DFT results

r²SCAN run on YAlO3 (Pnma), +1% biaxial strain in the (001) plane finished: calculated Eg^dir = 6.333 eV
HSE run on In2AlGaP2Sb2 (Cm), -2.4% equibiaxial strain in (010), other strain components zero finished: calculated Eg^dir = 1.407 eV, strain energy per atom = 15.41 meV per atom, avg. in-plane stress (+ = tension) = -3.982 GPa
HSE run on ScTl2InCl6 (R3) finished: calculated Eg^dir = 3.746 eV
r2SCAN0 run on In3NbO4 (Imm2) finished: calculated Eg^dir = 3.472 eV
r²SCAN run on KTaO3 (Fd-3m) finished: calculated Eg^dir = 4.158 eV; vs experimental value: KTaO3 (Pm-3m): smallest direct gap 4.35 eV (single crystal, spectroscopic ellipsometry)
HSE run on RbCsSc2Se4 (P-6m2) finished: calculated Eg^dir = 3.024 eV
r²SCAN run on PbSi4O9 (C2) finished: calculated Eg^dir = 3.943 eV
vdW-DF-C09 run on Zn6SSe4Te (P3m1) finished: calculated Eg^dir = 0.564 eV